Calculated properties

Q: What does r2SCAN give for IrTeSe in Pnma, no. 62?
A: The volume is 21.8 Å³ per atom.

Q: What does PBE give for NaCa3Ag2As3 in Amm2, no. 38?
A: The volume is 22.6 Å³ per atom.

Task: estimate the PBE result for LaPdSn in P-62m.
Answer: volume 24.3 Å³ per atom

Task: estimate the PBEsol result for YCd in Pm-3m, no. 221.
Answer: volume 25.1 Å³ per atom
Measurements on it find a volume of 25.72 Å³/atom (diffraction).

Task: estimate the LDA result for CaCu5-type LaCu5.
Answer: volume 14.6 Å³ per atom

Task: estimate the r2SCAN result for Cs2LiScF6 in Fm-3m, no. 225.
Answer: volume 16.1 Å³ per atom

Task: estimate the r2SCAN result for Zr2Al in I4/mcm, no. 140.
Answer: volume 21.0 Å³ per atom

Q: What does r2SCAN+rVV10 give for Tl2ZrCl6 in P21/c?
A: The volume is 27.4 Å³ per atom.

Task: estimate the r2SCAN+rVV10 result for PtPo in P63/mmc.
Answer: volume 23.4 Å³ per atom

Q: What does r2SCAN give for La7Th8Al5 in P4/m, no. 83?
A: The volume is 29.7 Å³ per atom.

Task: estimate the PBE result for Ca2TaN3 in Cc, no. 9.
Answer: volume 13.9 Å³ per atom

Q: What does r2SCAN+rVV10 give for GeSO4 in Pnma, no. 62?
A: The volume is 13.1 Å³ per atom.

Task: estimate the PET-OMat-S (machine-learned potential) result for rock-salt SrTe.
Answer: volume 38.0 Å³ per atom

Q: What does PBE give for InIrSe in Pmn21, no. 31?
A: The volume is 20.4 Å³ per atom.

Q: What does r2SCAN give for TiNb2Ga in P42/mmc, no. 131?
A: The volume is 16.9 Å³ per atom.

Q: What does r2SCAN+U give for Mn4O3F4 in Fdd2, no. 43?
A: The volume is 11.7 Å³ per atom.

Q: What does r2SCAN give for TlBO3 in R-3c, no. 167?
A: The volume is 11.5 Å³ per atom.

Q: What does PBE give for BaMg2Sb2 in C2/m, no. 12?
A: The volume is 33.6 Å³ per atom.
In experiments on BaMg2Sb2 (P-3m1), the volume is 31.92 Å³/atom (diffraction).

Task: estimate the r2SCAN+U result for Li2NiMoO4 in P2/c, no. 13.
Answer: volume 9.4 Å³ per atom

Task: estimate the r2SCAN+rVV10 result for BPS4 in I-4.
Answer: volume 18.7 Å³ per atom
Experiment gives BPS4 (I222) a volume of 22.15 Å³/atom (diffraction).

Q: What does r2SCAN+U give for Fe3(PO4)2F2 in C2, no. 5?
A: The volume is 12.0 Å³ per atom.

Q: What does r2SCAN give for HfSiC2 in P-4m2 (+1.5% biaxial strain in the (001) plane)?
A: The volume is 13.3 Å³ per atom.

Task: estimate the r2SCAN+rVV10 result for Na2TlGaTe4 in I-42m.
Answer: volume 29.8 Å³ per atom

Task: estimate the r2SCAN result for Zr5Rh3 in P63/mcm.
Answer: volume 19.2 Å³ per atom

Q: What does r2SCAN give for HF in Cmc21, no. 36?
A: The volume is 8.6 Å³ per atom.

Task: estimate the r2SCAN result for Rb5LaO4 in Pmmn, no. 59.
Answer: volume 26.4 Å³ per atom

Task: estimate the r2SCAN+U+rVV10 result for CsVI3 in P63/mmc, no. 194.
Answer: volume 38.5 Å³ per atom
Experiment gives CsVI3 (P63/mmc) a volume of 38.72 Å³/atom (diffraction).

Q: What does PBE give for rock-salt ZrN in Fm-3m?
A: The volume is 12.1 Å³ per atom.
Experiment gives it a volume of 11.99 Å³/atom (diffraction).

Q: What does PET-OMAD-S (machine-learned potential) give for galena (PbS) in Fm-3m (started as rocksalt)?
A: The volume is 25.7 Å³ per atom.
Experimentally, PbS (Fm-3m) has a volume of 25.91 Å³/atom (150 K, diffraction).

Q: What does PBE give for fluorite-type LaH2 in Fm-3m, no. 225 (+1% biaxial strain in the (001) plane)?
A: The volume is 15.3 Å³ per atom.
In experiments on unstrained LaH2 (Fm-3m), the volume is 15.17 Å³/atom (diffraction).

Task: estimate the r2SCAN+rVV10 result for NdPt2O4 in I41/a, no. 88.
Answer: volume 12.6 Å³ per atom

Task: estimate the PET-MAD-S 1.6 (machine-learned potential) result for BaAlGeH in P3m1, no. 156.
Answer: volume 21.5 Å³ per atom
In experiments on BaAlGeH (P3m1), the volume is 21.32 Å³/atom (300 K, diffraction).